Simulation summary

Formula	Space group	System	Theory	Remark	Result	experiment
NiPdGe	P4/nmm, #129	-0.5% uniaxial strain along [001]	LDA	-	density of states within about 0.2 eV of the Fermi energy 0.155 states/eV per atom; strain energy 0.225 meV per atom; σ (uniaxial, tension positive) -1.153 GPa	-
TiTaNiSi5	P4/mmm	-	WC	-	density of states within about 0.2 eV of the Fermi energy 0.605 states/eV per atom	-
Al7AuBa2	P-4m2, #115	-	OFR2	-	density of states within about 0.2 eV of the Fermi energy 0.351 states/eV per atom	-
SnSi3	Cmcm	-2.25% biaxial strain in the (100) plane	AM05	-	density of states within about 0.2 eV of the Fermi energy 0.214 states/eV per atom; mean biaxial stress (tension positive) -2.428 GPa	-
WCrOs	Imma	-	AM05	-	density of states within about 0.2 eV of the Fermi energy 0.897 states/eV per atom	-
NaCl-type ScS	-	+3.6% uniaxial strain along [110]	HSEsol	-	density of states within about 0.2 eV of the Fermi energy 0.393 states/eV per atom; mean Fermi speed 9.283 10⁵ m/s; strain energy 8.254 meV per atom; σ (uniaxial, tension positive) 4.079 GPa	-
CuRu	I4_1/amd, #141	-	HSE	-	density of states within about 0.2 eV of the Fermi energy 0.755 states/eV per atom; mean Fermi speed 4.232 10⁵ m/s	-
Al2In2N3As	Pm, #6	-	HSE	-	density of states within about 0.2 eV of the Fermi energy 0.085 states/eV per atom	-
CoNi	R-3m	-	HSE	-	density of states within about 0.2 eV of the Fermi energy 0.111 states/eV per atom; spin polarization P close to the Fermi level 98.99 %; largest atomic spin magnetic moment 1.879 μ_B	CoNi (alloy, Fm-3m): ordered moment 1.8 μB (for Co, neutron diffuse scattering)
GaAg3Ca2	Cm, #8	-	optB88-vdW	-	density of states within about 0.2 eV of the Fermi energy 0.552 states/eV per atom	-
(11-20)-oriented Ag2AuSr surface	R3m, #160	9.3 Å film	LDA	-	density of states within about 0.2 eV of the Fermi energy 0.396 states/eV per atom	-
(100)-oriented NiYO3 surface	Pnma, #62	11.0 Å film	r2SCAN+rVV10	-	density of states within about 0.2 eV of the Fermi energy 0.117 states/eV per atom; spin polarization P close to the Fermi level 99.37 %; largest atomic spin magnetic moment 0.958 μ_B	-
Al2Pd	-	(110)-cut slab, about 15 Å thick	HSE	-	density of states within about 0.2 eV of the Fermi energy 0.324 states/eV per atom	-
PdLa2Si3	Pmm2, #25	+3% biaxial strain in the (001) plane	LDA	-	density of states within about 0.2 eV of the Fermi energy 0.505 states/eV per atom	-
BaTeSe	Imm2	(100) surface, 8.7 Å film	HSE	-	density of states within about 0.2 eV of the Fermi energy 0.189 states/eV per atom	-
InAgNa2Se2	P-6m2, #187	-	HSE	-	density of states within about 0.2 eV of the Fermi energy 0.111 states/eV per atom; elastic stiffness c11 52.81 GPa; elastic stiffness c12 55.07 GPa; elastic stiffness c13 18.38 GPa; elastic stiffness c33 23.00 GPa; elastic stiffness c44 10.41 GPa	-
Ta3Bi4	I4/mmm	on the lattice of Ta3Sb4	GGA-PBEsol	-	density of states within about 0.2 eV of the Fermi energy 0.504 states/eV per atom	-
Pb2ZrTaO6	R3m	-	HSE	doubtful: a missing or small moment may come from starting with too little spin, or none	density of states within about 0.2 eV of the Fermi energy 0.405 states/eV per atom	-
InAu2BS4	I-4, #82	-	WC	-	density of states within about 0.2 eV of the Fermi energy 0.066 states/eV per atom	-
CoOs3V4	P4/mmm, #123	-	GGA-PBEsol	-	density of states within about 0.2 eV of the Fermi energy 1.165 states/eV per atom; spin polarization P close to the Fermi level -5.89 %; largest atomic spin magnetic moment 1.020 μ_B	-
AuCaGe	P6_3/mmc, #194	on the lattice of CaPtGe	vdW-DF-cx	-	density of states within about 0.2 eV of the Fermi energy 0.737 states/eV per atom	-
Ti2PtS6	P-3m1	-	rev-vdW-DF2	-	density of states within about 0.2 eV of the Fermi energy 0.170 states/eV per atom; G_Hill 30.74 GPa; isotropic Young's modulus in the Voigt–Reuss–Hill (VRH) scheme 74.54 GPa; elastic stiffness c11 150.7 GPa; elastic stiffness c12 38.52 GPa; elastic stiffness c13 16.21 GPa	-
GaNb4C2	R-3m, #166	+2% uniaxial strain along [11-20]	GGA-PBEsol	-	density of states within about 0.2 eV of the Fermi energy 0.414 states/eV per atom; strain energy 4.971 meV per atom; σ (uniaxial, tension positive) 5.493 GPa	-
(11-20)-oriented Pd2MgSr surface	R-3m, #166	4.5 Å film	r²SCAN	-	density of states within about 0.2 eV of the Fermi energy 0.506 states/eV per atom	-